Computed values

Task: estimate the r2SCAN+rVV10 result for CuReCl6 (C2/m).
Answer: magnetic moment 0.25 μB/atom

Task: estimate the r2SCAN result for Mg4IrCu (I422).
Answer: atomic volume 18.0 A^3/atom

Q: What does r2SCAN give for Ba7Sc(BO3)6 (R-3, #148)?
A: The average Ba Bader charge is 1.63 e, the average Sc Bader charge is 2.15 e, the average B Bader charge is 2.39 e and the average O Bader charge is -1.55 e.

In experiments on unstrained SnS2 (P-3m1), the highest zone-centre phonon is 339 cm⁻¹ (single crystal, room-temperature far-infrared reflectivity).
Q: What does rVV10 give for SnS2 (R-3m, #166) ((0001) plane strained biaxially by +0.8%) (remark: without LO-TO splitting)?
A: The highest Γ-point phonon frequency is 324 cm⁻¹.

Task: estimate the MGGAC result for CaSiN2 (P4/nmm).
Answer: effective mass of electrons 0.47 m0

Q: What does r2SCAN + spin-orbit coupling give for BiTeSe (C2/m, #12) (remark: The undoped crystal's own electrons and holes change the coefficient by 10 μV/K or more up to 10¹⁹ per cm³ at 300 K, up to 10²⁰ at 600 K and up to 10²⁰ at 900 K, and the second set's often at heavier doping and lower temperature too. Those values, of which some even have their sign reversed, hang on the gap, and on giving electrons and holes the same relaxation time. r2SCAN usually makes a gap too narrow. HSE06 gives these bands a gap of 0.04 eV)?
A: The intrinsic σ/τ along the most conductive axis at 300 K is 0.58 ×10¹⁸ per Ω m s, the intrinsic σ/τ along the most conductive axis at 600 K is 3.8 ×10¹⁸ per Ω m s, the intrinsic σ/τ along the most conductive axis at 900 K is 12 ×10¹⁸ per Ω m s, the undoped electrical conductivity normalised by relaxation time τ (second principal axis, 300 K) is 0.45 ×10¹⁸ per Ω m s, the undoped electrical conductivity normalised by relaxation time τ (second principal axis, 600 K) is 3.4 ×10¹⁸ per Ω m s and the undoped electrical conductivity normalised by relaxation time τ (second principal axis, 900 K) is 8.0 ×10¹⁸ per Ω m s.

Q: What does r2SCAN+rVV10 and r2SCAN give for CdS (R3m, #160)?
A: The electron–LO-phonon coupling constant α_e is 0.533, the polaronic binding energy of a conduction electron is 20 meV, the conduction-band polaron mass is 0.17 m0, the Fröhlich electron-phonon coupling parameter for holes is 1.25, the stabilisation energy of the hole polaron is 47 meV and the polaron-renormalised hole mass is 1.3 m0.

Task: estimate the PET-OMat-S (machine-learned potential) result for NiZnAs (F-43m, #216).
Answer: atomic volume 15.3 A^3/atom

Task: estimate the HSE06 result for Co3Ag2 (P3m1).
Answer: largest single-site spin moment (m_max) 2.223 Bohr magnetons

Q: What does r2SCAN give for GaAsO3 (Cm, #8)?
A: The electron DOS mass m_de is 0.38 m0, the CB effective density of states at 300 K is 5.8e+18 per cm³, the energy offset of the second conduction band from the first is 2.03 eV, the hole mass is 1.9 m0, the valence-band density-of-states effective mass is 2.0 m0 and the valence-band effective DOS at 300 K is 7e+19 per cm³.

Task: estimate the r2SCAN+rVV10 shifted to the HSE06 gap result for C17H18O5 (C2, #5).
Answer: principal refractive index at 589 nm (31° from a) 1.63, refractive index n_b at 589 nm 1.71 and n (λ = 589 nm, E at 32° to c) 2.05

Task: estimate the r2SCAN result for La6Ti3S14 (P3, #143).
Answer: B_0 63 GPa

Task: estimate the r2SCAN+U result for CaAg2CrF8 (P2/m).
Answer: single-crystal elastic constant C46 4.0 GPa

Task: estimate the r2SCAN result for Sc3BO6 (Cmc21, #36).
Answer: shear modulus 85 GPa and Young's modulus 220 GPa

Q: What does r2SCAN give for CoNi2CuN (P4/mmm, #123)?
A: The EFG V_zz (N) is -0.73 ×10²¹ V/m², the asymmetry parameter η of the N EFG tensor is 0.00, the magnitude of the N quadrupole coupling constant is 0.363 MHz and the highest-frequency N NQR line is 0.272 MHz.

Q: What does PBEsol give for chalcopyrite CuBSe2 (+1% (100) biaxial strain, out-of-plane dimension fixed)?
A: The calculated lowest direct band-gap energy E_dir is 1.417 eV.

Q: What does r2SCAN give for Au6GaSb2 (C2/m, #12)?
A: The average Au Bader charge is -0.32 e, the average Ga Bader charge is 0.74 e and the average Sb Bader charge is 0.59 e.

Q: What does r2SCAN+rVV10 give for a (011)-oriented AgPSe surface (Pnma, #62)?
A: The E_vac − E_F is 5.37 eV.

Task: estimate the r2SCAN result for Sc6RuP2 (P-62m, #189).
Answer: volume-normalized absorption cross section of a small nanosphere in water (400–700 nm) 16 μm²/μm³ and volume-normalized absorption cross section of a small nanosphere in water (700–1350 nm) 5.9 μm²/μm³

Task: estimate the r2SCAN result for Ti2PdPt3 (Cmmm, #65).
Answer: volume-normalized absorption cross section of a small nanosphere in water (400–700 nm) 9.1 μm²/μm³ and volume-normalized absorption cross section of a small nanosphere in water (700–1350 nm) 3.4 μm²/μm³

Q: What does HLE17 give for SrYScTe4 (P2/m, #10) ((001) plane strained biaxially by +2.4%)?
A: The calculated lowest direct band-gap energy E_dir is 1.229 eV.

Q: What does SevenNet-l3i5 (machine-learned potential) give for MgGa2Te4 (I422) (remark: without LO-TO splitting)?
A: The highest Γ-point phonon frequency is 214 cm⁻¹.

Task: estimate the r2SCAN result for Ca2Ta5C6 (R-3m, #166).
Answer: E_f -0.50 eV atom⁻¹

Task: estimate the MS1 result for Sc2Pt4Cu2B (I4/mmm, #139) (remark: doubtful: it includes the strain energy of another functional's geometry).
Answer: E_f -0.76 eV atom⁻¹

Task: estimate the r2SCAN+rVV10 result for Sn3WO6 (C2/c, #15).
Answer: single-crystal elastic constant C46 2.5 GPa

Task: estimate the r2SCAN result for TiNiC (P-62m, #189).
Answer: CIE 1976 lightness 73, colour parameter a* 3, CIELAB b* (+ yellow, − blue) -3 and C* value in CIELAB color space 5

Q: What does SevenNet-l3i5 (machine-learned potential) give for CdCu3O4 (R-3m, #166)?
A: The lowest optical phonon frequency at Γ (imaginary shown as negative) is -215.1 cm⁻¹.

Task: estimate the r2SCAN with spin-orbit coupling, self-consistent result for Fe5CoGaGe (P4/mmm, #123).
Answer: magnetic anisotropy energy density K calculated self-consistently with r²SCAN -0.16 MJ/m³ and self-consistent r2SCAN magnetic anisotropy energy per magnetic atom -0.016 meV

Task: estimate the r2SCAN+rVV10 with HSE06 band edges result for a Ga vacancy in BiIn2GaS6 (P21/m, #11) (remark: further charges may be stable).
Answer: zero-phonon line (ZPL) for hole capture at q = -3 1.42 eV, lattice relaxation energy for hole capture by the -3 charge state 0.34 eV, average phonon energy for hole capture in charge state -3 29 meV, lower limit on the Huang–Rhys factor for hole capture by a center of charge -3 11.8, classical nonradiative hole-trapping barrier (defect charge -3 before capture) 0.86 eV and PL peak position for radiative hole capture by the -3 charge state 1.08 eV

Task: estimate the r2SCAN+rVV10 result for AgS2O6F2 (P-1).
Answer: EFG V_zz (F) 24.5 ×10²¹ V/m² and asymmetry parameter η of the F EFG tensor 0.01

Task: estimate the r2SCAN result for In0.58Sn0.3Ga0.12O1.65 glass (remark: a learned potential made the glass).
Answer: static dielectric constant ε_0 14.983

Q: What does HSE06 give for Nd(SO4)(OH) (P21/c) (remark: 4f levels left out)?
A: The calculated smallest valence-to-conduction band separation at the same k-point is 7.63 eV.